[PBEsol] Ag2SiTe3 (Cc): ΔEf = -0.02 eV per atom
[B3LYP] Fe4O5 (Cmcm): V/N = 10.1 Å³ per atom; vs lab value: volume = 9.94 Å³/atom (diffraction)